DFT results

- Co4Ga3Ge (P4/mmm): PBEsol+DMFT electronic specific heat coefficient 32.336 mJ/(mol K²)
- BrNiTe (C2/m): PBEsol+DMFT electronic specific heat coefficient 6.063 mJ/(mol K²)
- CoO2Pd delafossite, under +4.5% shear between [1-100] and [0001]: PBEsol+DMFT electronic specific heat coefficient 1.448 mJ/(mol K²); vs experimental value: unstrained CoO2Pd (R-3m): Sommerfeld coefficient 1.28 mJ/(mol K²)
- WC-type BRu: PBEsol+DMFT electronic specific heat coefficient 1.370 mJ/(mol K²)